First-principles data

Crystal, Symmetry, System, Method, Remark, Calculated direct band gap [eV], expt.
AgHf2N3, P-3m1, -, HSE06, -, 3.164, -
AgAuN2O6, P2, under 8 GPa pressure, LDA, -, 1.025, -
Al4PAs3, Amm2, under 6 GPa pressure, PBEsol+D3, -, 1.202, -
Al2B4PAs5, Cm, -, HSE06, -, 1.389, -
chalcopyrite CuBSe2, I-42d, -, GLLB-SC, -, 2.693, -
Ar, Pm-3n, at 1.5 GPa, RS-DDH, -, 13.52, Ar (Fm-3m) at ambient pressure: band gap 14.16 eV (limit of the j=3/2 exciton series)
LuTaO4, C2/c, on the lattice of LaTaO4, HSE06, -, 5.720, -
Cd3Se2Te, P3m1, +3% biaxial strain in the (0001) plane, r²SCAN, -, 0.666, -
MgGeP2O8, C2/m, +1% uniaxial strain along [001], HSE06, -, 5.665, -
β-InSe, P6_3/mmc, +2% axial strain in the [0001] direction, GW (G0W0 from HSE06), -, 1.722, "unstrained InSe (P63/mmc): band gap 1.34 eV (12 K, photoluminescence)"
SbF3, Ama2, under 1 GPa pressure, LDA, -, 4.748, -
Li3Ag2AuAt6, P31m, -, HSE06, -, 1.785, -
SnS, Cmc21, -, rev-vdW-DF2, -, 0.895, "SnS (orthorhombic, Pnma): smallest direct gap 1.3 eV (bulk)"
Sr2PbSnO6, P2_1/c, under 12 GPa pressure, r²SCAN, -, 2.169, -
Nowotny–Juza LiZnAs, -, -, TPSS, -, 0.765, band gap 1.5 eV (direct)
Pb2CdSnTe4, R3m, -, HSE06, -, 0.874, -
orthorhombic antiperovskite Sr3SiO, -, strained +6.75% in shear between [010] and [001], r²SCAN, -, 0.561, "unstrained Sr3SiO (Pnma): band gap 0.84 eV (powder, diffuse reflectance)"
BaCaBiTaO6, R3, -, HSE06, -, 4.094, -
GeZrTi2O8, P422, -, HSE06, -, 1.902, -
Hg5ZnSe5Te, Pmm2, -, HSE12, -, 0.315, -
HfTi2Pt4P4, I-42m, -, PBEsol, -, 0.964, -
KCaIrH6, F-43m, -, DSH, -, 6.371, -
K2CdSiS4, I-42m, -, HSE06, -, 4.162, -
NaN3, I4/mcm, -, optPBE-vdW, -, 3.665, -
CsRbSbF5, Amm2, under biaxial strain of -0.8% in the (100) plane, DSH, -, 8.620, -
Zr2SSe3, Pmm2, -, HSE06+D3(BJ), doubtful, 0.381, -
Ge6S2Te3Se, Cm, -, B3LYP, -, 1.097, -
YHfNbO6, P-31c, -, DD-RSH-CAM, -, 6.566, -
Ba5Hf4O13, I4/mmm, +2% axial strain in the [001] direction, HSE06, -, 5.335, -
K2PbHfTe4, P2/m, -, PBEsol, -, 0.394, -
CsAgSnCl6, P312, strained +6.75% in shear between [11-20] and [1-100], GW (G0W0 from HSE06), -, 4.881, -
Zn2Al2S2Se3, P-3m1, -, HSE06+D3(BJ), -, 1.707, -